Computed values

RhCeSi2 (Cmcm, #63) was studied in r²SCAN, where its E_f equals -1.0 eV/atom.

ZnN2F2 (C2/m) was studied in HSE06+D3(BJ), where its E_f equals -1.4 eV/atom.

AlGaBP3 (Imm2, #44) was studied in PBEsol+D3(BJ)-ATM, where its E_f equals -0.2 eV/atom.

HfPd2S6 (R-3m, #166) was studied in r2SCAN+rVV10, where its E_f equals -0.8 eV/atom.

Within PET-MAD-S 1.6+D3(BJ) (machine-learned potential), Ga6PAs5 (P3m1, #156) is found to have an E_f of -0.4 eV/atom.

HfMo2O8 (P-31c) was studied in r2SCAN+rVV10, where its E_f equals -2.6 eV/atom.

hexagonal La2O2S (P-3m1) was studied in rVV10, where its E_f equals -3.3 eV/atom. When it is measured, the formation enthalpy is -1724 kJ/mol (powder, average of compiled experimental values).

In2Ca3 (C2/c, #15) was studied in r²SCAN, where its E_f equals -0.5 eV/atom.

VGe2 (I4/mmm) was studied in HSE06, where its E_f equals -0.1 eV/atom.

Within r2SCAN+rVV10, Nb2Cu3K3Se8 (C2/c, #15) is found to have an E_f of -1.0 eV/atom.

In3C2F (I4/mmm) was studied in r²SCAN, where its E_f equals -0.3 eV/atom.

tungsten(IV) sulfide (WS2) (P-6m2, #187) was studied in r2SCAN+rVV10, where its E_f equals -0.9 eV/atom. Experimentally, WS2 (hexagonal, P63/mmc) has a formation enthalpy of -259.4 kJ/mol (298 K).

Within rMS-RPBEl, In4Ga2SbP5 (C2/m) (remark: doubtful: it includes the strain energy of another functional's geometry) is found to have an E_f of 0.1 eV/atom.

Within optB88-vdW, Tb2Ba3P4S16 (Pbcn, #60) is found to have an E_f of -1.3 eV/atom.

K7O12Cl (R-3, #148) was studied in r²SCAN, where its E_f equals -1.0 eV/atom.

Tl2TeO2F4 (C2/m, #12) was studied in r2SCAN+rVV10, where its E_f equals -1.8 eV/atom.